Computed values

| formula | space group | case | theory | remark | result | measured |
|---|---|---|---|---|---|---|
| tetragonal La2MgZrO (lanthanum magnesium zirconium oxide) | P4/mmm | - | DFT-r2SCAN | - | volume per atom 24.4 Å³/atom | - |
| rock-salt baria | - | - | r2SCANh | - | single-crystal elastic constant C33 134 GPa; single-crystal elastic constant C44 35.2 GPa; single-crystal elastic constant C66 35.2 GPa | C44 = 34 GPa (single crystal, single-crystal ultrasonics) |
| orthorhombic C8H8Cl2N4Zn | Ccce | - | r2SCAN+rVV10 | - | mh* along a 3.6 m_0; hole effective mass along the c axis 4.2 m_0; hole eff. mass (b direction) 4.2 m_0 | - |
| orthorhombic CrGa2Sb2 (chromium gallium antimonide) | Ibam | (010) face, 11.7 Å film | DFT-HSE06 | - | electronic density of states near the Fermi level (within about 0.2 eV) 0.124 states/eV per atom; maximum atom-resolved spin moment 3.299 Bohr magnetons | - |
| monoclinic Tl3TeBr | C2/m | -1.5% biaxial strain in the (100) plane | DFT-r2SCAN | - | lowest q = 0 optical phonon frequency ν_opt (minus sign if imaginary) 15.22 cm⁻¹ | - |
| CrRh4Ga3 | R-3m | - | DFT-r2SCAN | metallic, and in good metals electrons carry most of the heat | Pugh's ductility index (B/G) 2.42; longitudinal sound velocity vL 5.58 km s⁻¹; transverse elastic wave velocity vt 2.88 km s⁻¹; average elastic wave velocity vm 3.23 km s⁻¹; characteristic Debye temperature Θ 403 K; minimal lattice thermal conductivity (k_min) 1.1 W m⁻¹ K⁻¹ | - |
| GdYAs2 | R-3m | - | DFT-PBEsol | - | length of lattice vector a 4.086 Å; lattice constant c 20.02 Å; ρ 6.817 g/cm^3; ⟨dNN⟩ 2.886 Å | - |
| hexagonal YInS2 (yttrium indium sulfide) | P63/mmc | - | DFT-PBEsol | - | Debye temperature (elastic) 275.6 K | - |
| orthorhombic Au2GeS3 | Cmc21 | - | DFT-r2SCAN | signs depend on the cell's orientation | nonlinear optical coefficient d32 -25.2 pm/V; nonlinear optical coefficient d31 -14.1 pm/V; nonlinear optical coefficient d33 -1.34 pm/V | - |
| cubic BiRhSe (bismuth rhodium selenide) | P213 | - | DFT-HSE06 | - | theoretical band gap 0.71 eV | - |
| rhombohedral copper aluminum oxide (01-12)/hexagonal cadmium sulfide (10-10) stack | - | - | r2SCAN+rVV10 with HSE06 band edges | - | valence band offset of CuAlO2 with respect to CdS 0.49 eV; conduction band offset of CuAlO2 with respect to CdS 1.80 eV | - |
| monoclinic RbIn3Mo12Te5S7 | Pm | - | DFT-HSE06 | - | theoretical band gap 0.07 eV | - |